When ordered InP0.5As0.5 (space group #115) is calculated with PET-OMAD-S (machine-learned potential), the frequency of the lowest Γ-point optical mode (negative values denote imaginary frequencies) is 57.96 1/cm, the linear CTE α_avg (300 K) is 4.720 ×10⁻⁶ K⁻¹, the Grüneisen coefficient at a temperature of 300 K is 0.581, the heat capacity at 300 K under constant pressure is 46.58 J/(mol K) and the entropy S at T = 298.15 K is 71.56 J/(mol K).
When SnCa (space group #63) is calculated with DFT-PBEsol, the frequency of the lowest Γ-point optical mode (negative values denote imaginary frequencies) is 53.11 1/cm, the linear CTE α_avg (300 K) is 15.67 ×10⁻⁶ K⁻¹, the Grüneisen coefficient at a temperature of 300 K is 1.416, the heat capacity at 300 K under constant pressure is 49.92 J/(mol K) and the entropy S at T = 298.15 K is 81.58 J/(mol K). Experiment gives it a standard entropy of 70.7 J/(mol K) (298 K).
When β-HGaO2 (space group Pmn21) is calculated with PET-OMAD-S (machine-learned potential), the frequency of the lowest Γ-point optical mode (negative values denote imaginary frequencies) is 148.1 1/cm, the linear CTE α_avg (300 K) is 9.074 ×10⁻⁶ K⁻¹, the Grüneisen coefficient at a temperature of 300 K is 1.359, the heat capacity at 300 K under constant pressure is 59.04 J/(mol K) and the entropy S at T = 298.15 K is 49.96 J/(mol K). When HGaO2 (Pnma) is measured, the standard entropy is 51.6 J/(mol K) (298.15 K, low-temperature heat capacity calorimetry).
When InRhLi2 (space group #216) is calculated with PET-OMAD-S (machine-learned potential), the frequency of the lowest Γ-point optical mode (negative values denote imaginary frequencies) is 164.1 1/cm, the linear CTE α_avg (300 K) is 14.51 ×10⁻⁶ K⁻¹, the Grüneisen coefficient at a temperature of 300 K is 1.402, the heat capacity at 300 K under constant pressure is 90.36 J/(mol K) and the entropy S at T = 298.15 K is 116.52 J/(mol K).
When ordered Mg0.5Cd0.5Se (space group #156) is calculated with DFT-PBEsol, the frequency of the lowest Γ-point optical mode (negative values denote imaginary frequencies) is 29.06 1/cm, the linear CTE α_avg (300 K) is 3.581 ×10⁻⁶ K⁻¹, the in-plane (⊥ c) coefficient of linear thermal expansion at 300 K is 4.224 ×10⁻⁶ K⁻¹, the αc at 300 K is 2.295 ×10⁻⁶ K⁻¹, the Grüneisen coefficient at a temperature of 300 K is 0.372 and the heat capacity at 300 K under constant pressure is 47.16 J/(mol K).
We ran DFT-PBEsol on A-lanthanum oxide (La2O3) (at 2 GPa) and found that its frequency of the lowest Γ-point optical mode (negative values denote imaginary frequencies) is 106.7 1/cm, its linear CTE α_avg (300 K) is 10.89 ×10⁻⁶ K⁻¹, its Grüneisen coefficient at a temperature of 300 K is 1.796, its heat capacity at 300 K under constant pressure is 108.90 J/(mol K) and its entropy S at T = 298.15 K is 126.70 J/(mol K). Experimentally, La2O3 (P-3m1) at ambient pressure has a linear thermal expansion coefficient of 11.9 10⁻⁶/K (298 to 1053 K), a heat capacity of 108 J/(mol K) (298.15 K) and a standard entropy of 127.32 J/(mol K) (298 K).
We ran DFT-PBEsol on LaI3 (lanthanum iodide) (space group #176) and found that its frequency of the lowest Γ-point optical mode (negative values denote imaginary frequencies) is 53.70 1/cm, its linear CTE α_avg (300 K) is 21.78 ×10⁻⁶ K⁻¹, its Grüneisen coefficient at a temperature of 300 K is 1.458, its heat capacity at 300 K under constant pressure is 101.08 J/(mol K) and its entropy S at T = 298.15 K is 197.08 J/(mol K). In experiments on LaI3 (Cmcm), the heat capacity is 23.899 cal/(mol K) (298 K) and the standard entropy is 214.6 J/(mol K) (298 K).
When TiOS (space group P213) is calculated with DFT-PBEsol, the frequency of the lowest Γ-point optical mode (negative values denote imaginary frequencies) is 174.2 1/cm, the linear CTE α_avg (300 K) is 6.375 ×10⁻⁶ K⁻¹, the Grüneisen coefficient at a temperature of 300 K is 1.139, the heat capacity at 300 K under constant pressure is 60.87 J/(mol K) and the entropy S at T = 298.15 K is 57.15 J/(mol K).
When Ba2PI (space group #166) is calculated with PET-OMAD-S (machine-learned potential), the frequency of the lowest Γ-point optical mode (negative values denote imaginary frequencies) is 53.21 1/cm, the linear CTE α_avg (300 K) is 18.75 ×10⁻⁶ K⁻¹, the Grüneisen coefficient at a temperature of 300 K is 1.342, the heat capacity at 300 K under constant pressure is 99.68 J/(mol K) and the entropy S at T = 298.15 K is 192.12 J/(mol K).
We ran DFT-PBEsol on Ga2NAs (space group #115) and found that its frequency of the lowest Γ-point optical mode (negative values denote imaginary frequencies) is 104.7 1/cm, its linear CTE α_avg (300 K) is 6.578 ×10⁻⁶ K⁻¹, its in-plane (⊥ c) coefficient of linear thermal expansion at 300 K is 5.688 ×10⁻⁶ K⁻¹, its αc at 300 K is 8.358 ×10⁻⁶ K⁻¹, its Grüneisen coefficient at a temperature of 300 K is 0.946 and its heat capacity at 300 K under constant pressure is 86.88 J/(mol K).
We ran PET-OMAD-S (machine-learned potential) on RhNb (space group #123) and found that its frequency of the lowest Γ-point optical mode (negative values denote imaginary frequencies) is 152.2 1/cm, its linear CTE α_avg (300 K) is 11.31 ×10⁻⁶ K⁻¹, its in-plane (⊥ c) coefficient of linear thermal expansion at 300 K is 16.19 ×10⁻⁶ K⁻¹, its αc at 300 K is 1.557 ×10⁻⁶ K⁻¹, its Grüneisen coefficient at a temperature of 300 K is 2.848 and its heat capacity at 300 K under constant pressure is 48.96 J/(mol K).
When ordered Zr0.5Hf0.5C (space group #123) is calculated with DFT-PBEsol, the frequency of the lowest Γ-point optical mode (negative values denote imaginary frequencies) is 185.5 1/cm, the linear CTE α_avg (300 K) is 5.419 ×10⁻⁶ K⁻¹, the in-plane (⊥ c) coefficient of linear thermal expansion at 300 K is 5.410 ×10⁻⁶ K⁻¹, the αc at 300 K is 5.435 ×10⁻⁶ K⁻¹, the Grüneisen coefficient at a temperature of 300 K is 1.595 and the heat capacity at 300 K under constant pressure is 37.88 J/(mol K).
When HgZnTe2 (space group P-4m2) is calculated with PET-OMAD-S (machine-learned potential), the frequency of the lowest Γ-point optical mode (negative values denote imaginary frequencies) is 29.98 1/cm, the linear CTE α_avg (300 K) is 8.146 ×10⁻⁶ K⁻¹, the Grüneisen coefficient at a temperature of 300 K is 0.841, the heat capacity at 300 K under constant pressure is 97.80 J/(mol K) and the entropy S at T = 298.15 K is 191.36 J/(mol K).
When LaNi2B2C (lanthanum nickel borocarbide) (space group #139) is calculated with DFT-PBEsol, the frequency of the lowest Γ-point optical mode (negative values denote imaginary frequencies) is 142.2 1/cm, the linear CTE α_avg (300 K) is 7.604 ×10⁻⁶ K⁻¹, the Grüneisen coefficient at a temperature of 300 K is 1.458, the heat capacity at 300 K under constant pressure is 117.66 J/(mol K) and the entropy S at T = 298.15 K is 128.04 J/(mol K).
We ran PET-OMAD-S (machine-learned potential) on In2GaAs3 (space group I-4m2) and found that its frequency of the lowest Γ-point optical mode (negative values denote imaginary frequencies) is 50.41 1/cm, its linear CTE α_avg (300 K) is 7.839 ×10⁻⁶ K⁻¹, its Grüneisen coefficient at a temperature of 300 K is 0.877, its heat capacity at 300 K under constant pressure is 143.04 J/(mol K) and its entropy S at T = 298.15 K is 227.10 J/(mol K).
When breithauptite (NiSb) (space group P63/mmc) is calculated with DFT-PBEsol, the frequency of the lowest Γ-point optical mode (negative values denote imaginary frequencies) is 133.3 1/cm, the linear CTE α_avg (300 K) is 12.04 ×10⁻⁶ K⁻¹, the in-plane (⊥ c) coefficient of linear thermal expansion at 300 K is 11.65 ×10⁻⁶ K⁻¹, the αc at 300 K is 12.83 ×10⁻⁶ K⁻¹, the Grüneisen coefficient at a temperature of 300 K is 1.961 and the heat capacity at 300 K under constant pressure is 49.24 J/(mol K). Measurements on NiSb (P63/mmc) find a heat capacity of 49.7 J/(mol K) (B8, 298 K).